Calculated properties

a-SiN1.333, Ag_i, averaged over sites / HSE06 (remark: this method failed its lab check in oxides; a learned potential made the glass) / E(+/0) - E_VBM 2.75 eV / E_CBM - E(+/0) 1.46 eV / E(0/-) - E_VBM 2.27 eV / E_CBM - E(0/-) 1.94 eV / E(+/-) - E_VBM 2.51 eV / E_CBM - E(+/-) 1.70 eV
FePd3Zn2 (No. 123) / r2SCAN / largest on-site spin moment (sphere-integrated) 3.36 μB
K2AsP2 (Fmmm) / r²SCAN+rVV10 / mean atoms-in-molecules (AIM) basin volume for K 22.3 Å3 / mean atoms-in-molecules (AIM) basin volume for As 35.7 Å3 / mean atoms-in-molecules (AIM) basin volume for P 32.3 Å3
skutterudite Co2Ge3S3, V_S, 18f (0.05, 0.45, 0.1) / r²SCAN with HSE06 band edges (remark: further charges may be stable) / N_unpaired (q = 0) 0.00 / N_unpaired (q = -1) 1 / N_unpaired (q = -2) 2
SiGe (No. 115), (100)-plane biaxial strain: +0.5% / B3LYP / calculated min. direct gap 1.752 eV / median energy of optical transitions 5.094 eV
PtAgCu2(11-20) (No. 166), 5.4 Å thin film / r2SCAN (remark: doubtful) / near-Fermi-level density of states (DOS, window half-width ≈ 0.2 eV) 0.407 states/eV per atom
YNbPt2Sn2 (No. 31) / r²SCAN shifted to the HSE06 gap / long-wavelength refractive index 4.16 / optical permittivity ε_opt 17.3 / n(589 nm) 5.55 / Δn(λ → ∞) 0.014 / birefringence at a wavelength of 589 nm 0.409 / optical absorption edge at 1 μm⁻¹ (direct transitions only) 1.57 eV
Pd2CuZn8 (P-1) / r2SCAN / calculated bandgap energy 0.0 eV
Ba2Bi2O2Se3 (No. 12), at 600 kelvin / r²SCAN+rVV10 / median group speed of heat-carrying modes in the direction of best heat conduction 1.3 km s⁻¹ / median τ of heat-carrying phonons along the κ_max direction 2.4 ps
Y3In3HfSe8 (R-3m) / r²SCAN+rVV10 / basal-plane hole effective mass 0.44 m_0 / effective mass of holes in the c direction 0.13 m_0
Ti3MoAl2 (No. 164), +1.5% strain applied along the [0001] axis / LDA / calculated bandgap energy 0.0 eV
LuNbO4 (No. 13) / r2SCAN / atomic volume 12 Å³/atom
ScZrB4 (No. 191) / r2SCAN / E_f -1.0 eV atom⁻¹
RbLiHgF4 (No. 11) / r²SCAN with spin–orbit coupling / spin splitting ΔEVB 0.00 meV / coefficient α of the SOC-induced valence-band spin splitting 0.00 eV Å / conduction band spin-splitting energy 0.00 meV / conduction band spin splitting parameter αc 0.00 eV Å
NaMgAlH6 (No. 150) / r2SCAN / hole polaron level depth (ε_pol − E_VBM) 2.55 eV / self-trapping energy for holes 0.74 eV
YBiO3 (No. 148) / HSE06 / calculated bandgap energy 4.5 eV [lab value: YBiO3 (defective fluorite-type cubic, Fm-3m): smallest direct gap = 3.6 eV (film, spectroscopic ellipsometry and optical transmission)]